According to r²SCAN+U, F6FrTiV in Imma has a T_Curie of 37 K, a T_MFA of 56 K, a Curie–Weiss temperature of 38 K, a spin wave (SW) bandwidth WSW of 33 meV, a spin-wave stiffness of 35 meV Å² and a micromagnetic exchange stiffness of 0.37 pJ/m.
According to r²SCAN+D4, Ce6S17Si4 in P-1 has a local spin moment on Ce of 1.00 μB.
At the DFT-r2SCAN level, NiZn4Zr in Pmma shows an average Bader volume of Zr of 15.3 Å³, an average Bader volume of Ni of 14.2 Å³ and an average Bader volume of Zn of 14.8 Å³.
According to DFT-r2SCAN, Nb4SnSiC2 in P-6m2 has a number of 4d electrons per niobium atom in filled states of 4.2, an occupied Nb 4d band centre relative to EF of -3.32 eV, a number of 5s electrons per tin atom in filled states of 1.4, an occupied Sn 5s band centre relative to EF of -8.04 eV, a number of 5p electrons per tin atom in filled states of 2.7 and an occupied Sn 5p band centre relative to EF of -3.75 eV.
According to DFT-r2SCAN, NbVGe4 in C2/m has an average Bader volume of Nb of 14.4 Å³, an average Bader volume of V of 10.9 Å³ and an average Bader volume of Ge of 16.8 Å³.
At the DFT-r2SCAN level, AgNaRb2Te4Ti in C222 shows a lowest optical phonon frequency at Γ (imaginary shown as negative) of 15.20 cm-1.
According to DFT-r2SCAN, In2PtY6 in P-62m has an average net Bader charge per Y atom of 1.30 e, an average net Bader charge per Pt atom of -3.20 e and an average net Bader charge per In atom of -2.30 e.
According to r²SCAN shifted to the HSE06 gap, Ag2CuN4O12 in P-1 has a n(589 nm) at 15° from the b axis of 1.78, a n (λ = 589 nm, E at 21° to a) of 1.81 and a refractive index at 589 nm at 44° to the c axis of 1.85.
According to r²SCAN with HSE06 band edges, a P-on-Si substitution (PSi) in kesterite Ag2Se4SiZn (in the growth that favours it most) has a formation energy in the +1 charge state with the Fermi level at the valence band maximum of -0.17 eV, a formation energy in the 0 charge state with the Fermi level at the valence band maximum of 1.25 eV and a formation energy in the -1 charge state with the Fermi level at the valence band maximum of 2.90 eV.
At the DFT-PBEsol level, CaRh2TlGe in I4mm (at 5 GPa) shows a density of states within about 0.2 eV of the Fermi energy of 0.392 states/eV per atom.
At the DFT-r2SCAN level, naldrettite (Pd2Sb) shows an imaginary dielectric function ε2 (interband only) at 3 eV of 10 and an imaginary dielectric function ε2 (interband only) at 5 eV of 7.1.
At the DFT-r2SCAN level, In on Hf's site next to Si on Hf's site in monoclinic HfO2 in P21/c (remark: some electrons of In_Hf–Si_Hf(-2) may be the host's own; some electrons of In_Hf–Si_Hf(-3) may be the host's own) shows an ε(2−/3−) − Ev of 4.59 eV.
At the r²SCAN+rVV10 level, P42/mnm FeGa3(001) on Fd-3m Si(100) shows a work of separation per unit area of 2.49 J/m2, a minimum distance across the interface d_min of 2.18 Å and a dipole-induced potential shift at the interface of -0.63 eV.
According to vdW-DF3-opt1, CaTe in P6_3/mmc (+1% uniaxial strain along [1-100]) has a volume per atom of 31.8 Å3/atom. When unstrained CaTe (Fm-3m) is measured, the volume is 31.93 Å³/atom (diffraction).
At the DFT-r2SCAN level, Tb3CrSe6 in Pnnm shows an effective mass of holes in the b direction of 0.26 mₑ, a hole mass parallel to the c-axis of 0.61 mₑ and a hole effective mass along the a axis of 2.2 mₑ.
According to r²SCAN+U and HSE06, F3O2Ti2 in Cc (remark: signs depend on the cell's orientation) has a piezoelectric tensor component e31 of -0.53 C/m², a piezoelectric tensor component e32 of -0.26 C/m², a piezoelectric tensor component e33 of -0.24 C/m² and a piezoelectric tensor component e35 of 0.35 C/m².
According to r²SCAN+rVV10, BaBiPd in P-6m2 has a bare intraband plasma frequency ħω_p of 4.02 eV, a smallest principal value of unscreened ħω_p of 1.99 eV, a lowest plasmon frequency of 1.61 eV, a width of the transparency window above the plasmon of 0.00 eV, a solar energy absorption of an opaque layer of 53 % and a luminous transmittance T_lum for a 10 nm thin film of 44 %.
According to DFT (LDA), BaO6RuSb2Sr2 in P3m1 (+3% biaxial strain in the (0001) plane) has a density of states within about 0.4 eV of the Fermi energy of 0.395 states/eV per atom.
According to DFT-r2SCAN, BaNiZn4 in Immm has an imaginary dielectric function ε2 (interband only) at 0.5 eV of 87, an imaginary dielectric function ε2 (interband only) at 0.75 eV of 53, an imaginary dielectric function ε2 (interband only) at 1 eV of 34, an imaginary dielectric function ε2 (interband only) at 1.25 eV of 29, an imaginary dielectric function ε2 (interband only) at 1.5 eV of 24 and an imaginary dielectric function ε2 (interband only) at 2 eV of 15.
At the DFT-r2SCAN level, a neutral missing Rh atom (VRh) in Ge2RhY in Immm (Rh-rich) shows an energy of formation of 2.56 eV.
At the MACE-MPA-0 (machine-learned potential) level, a (110)-oriented Cu4La5Zn surface in P4/mmm (5.1 Å film) shows a surface formation energy of 0.62 J/m2.
According to r²SCAN+rVV10, PbSeSnTe in Pmn2_1 has a lowest optical phonon frequency at Γ (imaginary shown as negative) of 21.72 cm-1.
According to DFT-r2SCAN, La3Ga3Al2 in Cmcm has a Vzz(Al) of 0.62 ×10²¹ V/m², a quadrupole asymmetry parameter for aluminum of 0.20, an abs(CQ) for Al of 2.18 MHz and a maximum aluminum nuclear quadrupole resonance (NQR) frequency of 0.650 MHz.
At the DFT-r2SCAN level, a (101)-oriented Ge3Ta5 surface in I4/mcm shows a WF of 3.81 eV.
According to r²SCAN+U, Ag2Br8KNp in P-1 has a Vzz(K) of 1.12 ×10²¹ V/m², a quadrupole asymmetry parameter for potassium of 0.08, an abs(CQ) for K of 1.64 MHz, a maximum potassium nuclear quadrupole resonance (NQR) frequency of 0.821 MHz, a Vzz(Ag) of 2.70 ×10²¹ V/m² and a quadrupole asymmetry parameter for silver of 0.49.
According to DFT-r2SCAN, Sr2Pd3PtIn4 in P-4m2 has an imaginary dielectric function ε2 (interband only) at 0.5 eV of 91, an imaginary dielectric function ε2 (interband only) at 0.75 eV of 53, an imaginary dielectric function ε2 (interband only) at 1 eV of 34, an imaginary dielectric function ε2 (interband only) at 1.25 eV of 24, an imaginary dielectric function ε2 (interband only) at 1.5 eV of 19 and an imaginary dielectric function ε2 (interband only) at 2 eV of 10.
According to DFT-r2SCAN, Cl2O6Sr in Fdd2 has an energy above the hull (EAH) of 115 meV per atom, an E_coh per atom of 3.24 eV per atom and a mass per unit volume of 3.11 g/cm3. In experiments on it, the density is 3.152 g/cm³ (293 K).
At the DFT-r2SCAN level, Au2F8Mg in P2_1/c shows a B0 of 24 GPa.
At the r²SCAN+U level, Eu2CrSnO6 in Fm-3m shows a N(EF) including spin-orbit coupling of 0.93 per eV per atom.
At the DFT-r2SCAN level, OP3S4Y8 in R-3m shows a volume per atom of 20.9 Å3/atom.
At the HSEsol level, Al2CoFeMn2 in I4/mmm shows a density of states within about 0.4 eV of the Fermi energy of 0.328 states/eV per atom, a spin polarisation near the Fermi level of -30.10 %, a highest spin moment of any atom of 3.890 μB and a formation energy referenced to the P4/mmm phases of FeCo3Al2 and FeMn3Al2 of 74.50 meV per atom.
According to DFT-r2SCAN, BaCsNp2O7 in P4/mmm has a magnetic moment per atom of 0.09 Bohr magnetons per atom.